ordered V2W2.5Mo0.5 [#123] was studied in DFT (r2SCAN), where its convex hull distance ΔE_hull equals 19 meV atom⁻¹, its E_coh per atom equals 6.50 eV atom⁻¹, its total DOS at the Fermi energy equals 0.59 per eV per atom, its bare linear specific-heat coefficient γ_b equals 6.95 mJ/(mol K²), its calculated density equals 13.78 g/cm³ and its formation enthalpy with spin-orbit coupling equals -0.073 eV atom⁻¹. Ba8In2Si [#12] was studied in DFT (r2SCAN), where its convex hull distance ΔE_hull equals 30 meV atom⁻¹, its E_coh per atom equals 2.69 eV atom⁻¹, its total DOS at the Fermi energy equals 0.36 per eV per atom, its bare linear specific-heat coefficient γ_b equals 9.3 mJ/(mol K²) and its calculated density equals 4.54 g/cm³. Within DFT (r2SCAN), Ca4MgPd3 [I4/mcm] is found to have a convex hull distance ΔE_hull of 31 meV atom⁻¹, an E_coh per atom of 3.38 eV atom⁻¹, a total DOS at the Fermi energy of 0.43 per eV per atom, a bare linear specific-heat coefficient γ_b of 8.16 mJ/(mol K²) and a calculated density of 4.47 g/cm³. Within DFT (r2SCAN), Fe2WSi [P4/mmm] is found to have a convex hull distance ΔE_hull of 163 meV atom⁻¹, an E_coh per atom of 5.54 eV atom⁻¹, a total DOS at the Fermi energy of 0.25 per eV per atom, a bare linear specific-heat coefficient γ_b of 2.36 mJ/(mol K²), a calculated density of 10.9 g/cm³ and a formation enthalpy with spin-orbit coupling of -0.038 eV atom⁻¹. Mn3CuAl4 [#47] was studied in DFT (r2SCAN), where its convex hull distance ΔE_hull equals 17 meV atom⁻¹, its E_coh per atom equals 3.78 eV atom⁻¹, its total DOS at the Fermi energy equals 0.34 per eV per atom, its bare linear specific-heat coefficient γ_b equals 6.40 mJ/(mol K²) and its calculated density equals 5.17 g/cm³. Within DFT (r2SCAN), CaTiTaIr2 [#119] is found to have a convex hull distance ΔE_hull of 0.0 meV atom⁻¹, an E_coh per atom of 6.50 eV atom⁻¹, a total DOS at the Fermi energy of 0.61 per eV per atom, a bare linear specific-heat coefficient γ_b of 7.20 mJ/(mol K²), a calculated density of 10.85 g/cm³ and a formation enthalpy with spin-orbit coupling of -0.714 eV atom⁻¹. Within DFT (r2SCAN), MgAu4 [#87] is found to have a convex hull distance ΔE_hull of 4 meV atom⁻¹, an E_coh per atom of 3.41 eV atom⁻¹, a total DOS at the Fermi energy of 0.27 per eV per atom, a bare linear specific-heat coefficient γ_b of 3.15 mJ/(mol K²), a calculated density of 15.52 g/cm³ and a formation enthalpy with spin-orbit coupling of -0.332 eV atom⁻¹. Au5Ga [#11] was studied in DFT (r2SCAN), where its convex hull distance ΔE_hull equals 43 meV atom⁻¹, its E_coh per atom equals 3.36 eV atom⁻¹, its total DOS at the Fermi energy equals 0.25 per eV per atom, its bare linear specific-heat coefficient γ_b equals 3.54 mJ/(mol K²), its calculated density equals 16.66 g/cm³ and its formation enthalpy with spin-orbit coupling equals -0.035 eV atom⁻¹. Within DFT (r2SCAN), Cs2Pu2F7 [#65] is found to have a convex hull distance ΔE_hull of 51 meV atom⁻¹, an E_coh per atom of 4.83 eV atom⁻¹, a total DOS at the Fermi energy of 0.62 per eV per atom, a bare linear specific-heat coefficient γ_b of 16.2 mJ/(mol K²), a calculated density of 6.24 g/cm³ and a formation enthalpy with spin-orbit coupling of -3.517 eV atom⁻¹. Ba4Pd3Zn [#25] was studied in DFT (r2SCAN), where its convex hull distance ΔE_hull equals 31 meV atom⁻¹, its E_coh per atom equals 3.23 eV atom⁻¹, its total DOS at the Fermi energy equals 0.57 per eV per atom, its bare linear specific-heat coefficient γ_b equals 10.72 mJ/(mol K²) and its calculated density equals 6.04 g/cm³. RuPdAs6 [#12] was studied in DFT (r2SCAN), where its convex hull distance ΔE_hull equals 0.0 meV atom⁻¹, its E_coh per atom equals 3.78 eV atom⁻¹, its total DOS at the Fermi energy equals 0.03 per eV per atom, its bare linear specific-heat coefficient γ_b equals 0.48 mJ/(mol K²) and its calculated density equals 6.97 g/cm³. Cs8PaO6 [#148] was studied in r2SCAN+rVV10, where its convex hull distance ΔE_hull equals 0.0 meV atom⁻¹, its E_coh per atom equals 3.95 eV atom⁻¹, its total DOS at the Fermi energy equals 0.13 per eV per atom, its bare linear specific-heat coefficient γ_b equals 4.7 mJ/(mol K²), its calculated density equals 4.43 g/cm³ and its formation enthalpy with spin-orbit coupling equals -1.944 eV atom⁻¹. Within DFT (r2SCAN), ordered LaGa0.5Al0.5 [#11] is found to have a convex hull distance ΔE_hull of 22 meV atom⁻¹, an E_coh per atom of 4.13 eV atom⁻¹, a total DOS at the Fermi energy of 0.68 per eV per atom, a bare linear specific-heat coefficient γ_b of 3.18 mJ/(mol K²) and a calculated density of 5.39 g/cm³. Within r2SCAN+rVV10, RbUTiTe5 [#51] is found to have a convex hull distance ΔE_hull of 0.0 meV atom⁻¹, an E_coh per atom of 4.02 eV atom⁻¹, a total DOS at the Fermi energy of 0.30 per eV per atom, a bare linear specific-heat coefficient γ_b of 5.68 mJ/(mol K²), a calculated density of 6.40 g/cm³ and a formation enthalpy with spin-orbit coupling of -0.987 eV atom⁻¹. LaNiSn [#62] was studied in DFT (r2SCAN), where its convex hull distance ΔE_hull equals 3 meV atom⁻¹, its E_coh per atom equals 4.60 eV atom⁻¹, its total DOS at the Fermi energy equals 0.68 per eV per atom, its bare linear specific-heat coefficient γ_b equals 4.83 mJ/(mol K²), its calculated density equals 7.81 g/cm³ and its formation enthalpy with spin-orbit coupling equals -0.650 eV atom⁻¹. When it is measured, the Sommerfeld coefficient is 11.4 mJ/(mol K²) (at low temperatures, from the heat capacity). Within DFT (r2SCAN), PdAu2In2 [#166] is found to have a convex hull distance ΔE_hull of 91 meV atom⁻¹, an E_coh per atom of 3.42 eV atom⁻¹, a total DOS at the Fermi energy of 0.26 per eV per atom, a bare linear specific-heat coefficient γ_b of 3.05 mJ/(mol K²), a calculated density of 13.18 g/cm³ and a formation enthalpy with spin-orbit coupling of -0.270 eV atom⁻¹. VMn2Al3 [#99] was studied in DFT (r2SCAN), where its convex hull distance ΔE_hull equals 75 meV atom⁻¹, its E_coh per atom equals 3.92 eV atom⁻¹, its total DOS at the Fermi energy equals 0.39 per eV per atom, its bare linear specific-heat coefficient γ_b equals 5.52 mJ/(mol K²) and its calculated density equals 4.74 g/cm³. Sr3Au11 [#71] was studied in DFT (r2SCAN), where its convex hull distance ΔE_hull equals 12 meV atom⁻¹, its E_coh per atom equals 3.63 eV atom⁻¹, its total DOS at the Fermi energy equals 0.24 per eV per atom, its bare linear specific-heat coefficient γ_b equals 7.8 mJ/(mol K²), its calculated density equals 12.93 g/cm³ and its formation enthalpy with spin-orbit coupling equals -0.553 eV atom⁻¹. Ca2AuTe [#63] was studied in r2SCAN+rVV10, where its convex hull distance ΔE_hull equals 92 meV atom⁻¹, its E_coh per atom equals 3.96 eV atom⁻¹, its total DOS at the Fermi energy equals 0.41 per eV per atom, its bare linear specific-heat coefficient γ_b equals 3.84 mJ/(mol K²), its calculated density equals 5.86 g/cm³ and its formation enthalpy with spin-orbit coupling equals -1.276 eV atom⁻¹. Within DFT (r2SCAN), HfPd2Pt [#63] is found to have a convex hull distance ΔE_hull of 16 meV atom⁻¹, an E_coh per atom of 6.03 eV atom⁻¹, a total DOS at the Fermi energy of 0.25 per eV per atom, a bare linear specific-heat coefficient γ_b of 2.36 mJ/(mol K²), a calculated density of 15.31 g/cm³ and a formation enthalpy with spin-orbit coupling of -0.956 eV atom⁻¹. ScRuPtSn [#119] was studied in DFT (r2SCAN), where its convex hull distance ΔE_hull equals 75 meV atom⁻¹, its E_coh per atom equals 5.57 eV atom⁻¹, its total DOS at the Fermi energy equals 0.25 per eV per atom, its bare linear specific-heat coefficient γ_b equals 2.32 mJ/(mol K²), its calculated density equals 11.39 g/cm³ and its formation enthalpy with spin-orbit coupling equals -0.739 eV atom⁻¹. Zr3Ru2RhGa3 [#189] was studied in DFT (r2SCAN), where its convex hull distance ΔE_hull equals 41 meV atom⁻¹, its E_coh per atom equals 5.58 eV atom⁻¹, its total DOS at the Fermi energy equals 0.67 per eV per atom, its bare linear specific-heat coefficient γ_b equals 14.22 mJ/(mol K²) and its calculated density equals 8.63 g/cm³. Y5Ga2As [#140] was studied in DFT (r2SCAN), where its convex hull distance ΔE_hull equals 85 meV atom⁻¹, its E_coh per atom equals 4.42 eV atom⁻¹, its total DOS at the Fermi energy equals 0.65 per eV per atom, its bare linear specific-heat coefficient γ_b equals 12.32 mJ/(mol K²) and its calculated density equals 5.45 g/cm³. Sc3Mg3CuGe2 [#189] was studied in DFT (r2SCAN), where its convex hull distance ΔE_hull equals 0.0 meV atom⁻¹, its E_coh per atom equals 3.76 eV atom⁻¹, its total DOS at the Fermi energy equals 0.29 per eV per atom, its bare linear specific-heat coefficient γ_b equals 6.12 mJ/(mol K²) and its calculated density equals 4.06 g/cm³.